Simulation summary

When orthorhombic Sr3AgFe2O8 [Pmm2] is calculated with r2SCAN+U, the electric field gradient V_zz at Ag is 5.74 ×10²¹ V/m², the η of the EFG at Ag is 0.35, the electric field gradient V_zz at Fe is -1.60 ×10²¹ V/m² and the η of the EFG at Fe is 0.36. When monoclinic GeAsTe3 [P2_1/m] (T/K = 300) is calculated with r2SCAN+rVV10 (remark: metallic, and in good metals electrons carry most of the heat; the lattice part leaves out scattering by electrons, so may be too high), the Wiedemann–Franz estimate of the electron thermal conductivity in r2SCAN at 300 K is 5.2 W/(m K), the phonon thermal conductivity (κ_ph) is 0.77 W/(m K), the phonon thermal conductivity of the isotopically pure crystal is 0.78 W/(m K), the κ_L at 100 nm grain size is 0.68 W/(m K), the phononic thermal diffusivity is 0.55 mm²/s, the C_V/V is 1.41 MJ/(m³ K) and the mode-heat-capacity-weighted average anharmonic linewidth as a percentage of frequency is 6.4. We ran r²SCAN on tetragonal Sc5PdAl4 [P4/mmm] and found that its 3d-projected electron count per Sc site in the occupied bands is 1.9, its scandium 3d band centre (filled states only, Fermi level at zero) is -1.98 eV, its 4d-projected electron count per Pd site in the occupied bands is 9.3, its palladium 4d band centre (filled states only, Fermi level at zero) is -3.71 eV, its 3p-projected electron count per Al site in the occupied bands is 2.4 and its aluminum 3p band centre (filled states only, Fermi level at zero) is -2.70 eV. We ran r²SCAN on a Hf2Si contact to AlAs(001) and found that its interfacial energy γ is 0.53 J m-2. When orthorhombic BaAu2SiTe4 [I222] is calculated with r2SCAN+rVV10 (remark: may be too low, without LO-TO splitting), the max. phonon frequency is 361 cm^-1. When monoclinic Pb2Cd2S3Te [Pm] (+1.5% axial strain in the [010] direction) is calculated with r2SCAN+SOC, the E_strained − E_unstrained is 0.724 meV per atom and the longitudinal stress in uniaxial tension (+) or compression (−) is 0.507 GPa. When a-Ta2O5–Nb2O5–Bi2O3–GeO2 (55 mol% Ta2O5, 15.3 mol% Nb2O5, 9.9 mol% Bi2O3, 19.8 mol% GeO2) is calculated with r2SCAN+rVV10 (remark: a learned potential made the glass; this method failed its lab check; its conductivities tend to be low), the Allen–Feldman thermal conductivity κ_AF at 300 K is 0.642 W/(m K) and the thermal diffusivity κ/(ρc) at 300 K is 0.302 mm²/s. We ran optB88-vdW on cubic Lu2O3 and found that its G (polycrystalline average) is 70.2 GPa, its isotropic modulus of elasticity E is 183 GPa, its Poisson's ratio (polycrystalline average) is 0.304, its elastic constant C11 is 235 GPa, its elastic constant C12 is 116 GPa and its elastic constant C13 is 116 GPa. When Lu2O3 (Ia-3) is measured, the shear modulus is 69.31 GPa (Mn2O3 type, polycrystal, 293 K, 96% dense, resonance), the Young's modulus is 204 GPa (powder, sonic resonance) and the Poisson's ratio is 0.287 (293 K). When amorphous Ge30Te40Se30 is calculated with r²SCAN (remark: a learned potential made the glass), the static dielectric constant is 16.336. We ran GGA-PBEsol on orthorhombic KLiCu2Br4 [I222] (-1% axial strain in the [010] direction) and found that its theoretical bandgap energy is 1.94 eV. When orthorhombic Ba4AsPO [Cmcm] is calculated with r2SCAN+rVV10, the m*_DOS (electrons) is 0.33 m_e, the 300 K effective density of conduction-band states N_C is 4.8e+18 cm^-3, the energy distance from the lowest conduction band to the next is 0.54 eV, the hole effective mass is 0.49 m_e, the DOS effective mass m*_DOS (holes) is 1.0 m_e and the 300 K effective density of valence-band states N_V is 2.7e+19 cm^-3. When C10H10Cl2O3 [P21] is calculated with r2SCAN+rVV10, the H–O nearest-neighbor distance is 0.97 Å, the C–H nearest-neighbor distance is 1.08 Å, the C–O nearest-neighbor distance is 1.21 Å, the first-neighbor distance r(C–C) is 1.38 Å and the C–Cl nearest-neighbor distance is 1.74 Å. When rhombohedral Y8PtP3Te4 [R-3m] is calculated with r2SCAN+rVV10, the tellurium 5s band centre (filled states only, Fermi level at zero) is -12.23 eV, the 5p-projected electron count per Te site in the occupied bands is 4.6 and the tellurium 5p band centre (filled states only, Fermi level at zero) is -3.82 eV. We ran HSEsol on monoclinic Sn5Pb4Si [Cm] and found that its theoretical bandgap energy is 0.00 eV. When tetragonal Hf2AlBi3 [P-4m2] is calculated with r²SCAN, the R(450 nm) is 50 %, the R(550 nm) is 50 %, the R(633 nm) is 46 % and the R(650 nm) is 46 %. When Cr2SnV3(PO4)6 [P1] is calculated with r2SCAN+U, the V-projected spin moment magnitude from a calculation with spin-orbit coupling is 1.49 Bohr magnetons and the total spin moment (SOC included) is 9.00 μB per formula unit.